Calculated properties

| Compound | Space group | Case | Theory | Result | measured |
|---|---|---|---|---|---|
| moganite (SiO₂) | - | - | r²SCAN | formation enthalpy -3.0 eV atom⁻¹ | SiO2 (alpha, P3121): formation enthalpy -910.94 kJ/mol (298 K) |
| CsBa₂Fe₂F₁₁ | I4/mmm | - | r2SCAN+U | average volume per atom 17 Å^3/atom | - |
| LiNbI₂Br₄ | P1 | - | HSEsol | formation enthalpy -1.0 eV atom⁻¹ | - |
| hexagonal ZnTe | P6₃mc | - | PBEsol | computed E_g 1.3 eV | ZnTe (P63mc): band gap 2.3 eV (nanostructure, micro-photoluminescence of single nanowires at room temperature) |
| CuGaSe₂:Mg (N_Mg = 10^18.5 cm⁻³, T_growth = 950 °C, anion share = 1, Cu share = 0.7) | - | - | VASP (PBEsol with hybrid band edges) | base-10 logarithm of the hole concentration per cm³ 18.46 | - |
| A15 V3Ir | Pm-3n | - | r²SCAN | wavenumber of the lowest-lying optical phonon at the Brillouin zone centre (negative if imaginary) 139.0 cm^-1; electron-phonon interaction constant lambda 0.223; electron mean free path at 300 K 8.656 nm | - |
| c-BN | - | biaxial ε_∥ = +1.5%, (001) plane | PBE | computed E_g 4.1 eV | unstrained BN (cubic, F-43m): band gap 6.1 eV |
| NaInI₄ | I-4 | - | G0W0 with spin-orbit coupling | computed E_g 4.4 eV | - |
| ordered Zr₀.₅Hf₀.₅NbN₂ | P-6m2 | - | PBEsol | wavenumber of the lowest-lying optical phonon at the Brillouin zone centre (negative if imaginary) 92.25 cm^-1; ab-plane electron-phonon resistivity at 300 K 34.70 μΩ-cm; ρ_ph(300 K) along c 17.93 μΩ-cm; electron-phonon interaction constant lambda 0.455; electron mean free path at 300 K 5.665 nm | - |
| PtSbAs | P2₁3 | - | HSE06 | computed E_g^dir 0.78 eV | - |
| (112) ErPt₂Si₂ surface | I4/mmm | - | r²SCAN | electron work function 4.5 eV | - |
| GaSe, doped with 10^19 cm⁻³ Cd and 10^20.7 cm⁻³ Te, grown at 900 °C with anion share 1 | - | - | Our DFT code (r2SCAN) | base-10 logarithm of the hole concentration per cm³ 18.30; acceptor binding energy 0.124 eV; log₁₀ of the solute saturation concentration in cm⁻³ 18.05; supersaturation Δμ 0.384 eV | - |
| Heusler TiNi₂Ga | Fm-3m | constrained to the TiNi₂Al lattice | r²SCAN | total magnetic moment per atom 0.0 μ_B/atom | - |
| RuAl2 | I4/mmm | - | PBE | wavenumber of the lowest-lying optical phonon at the Brillouin zone centre (negative if imaginary) 244.7 cm^-1 | - |
| Na₂Te₄O₉ | P-1 | - | phonons at Γ and the response to a field (r2SCAN) | AMSET input static dielectric constant ε_0 17.6; effective polar optical phonon energy ħω_po 44 meV | - |
| SbSeI | Pnma | - | r2SCAN+rVV10 | frequency of the lowest Γ-point optical mode 9 cm^-1; ω_max(Γ) with LO–TO splitting 228 cm^-1 | - |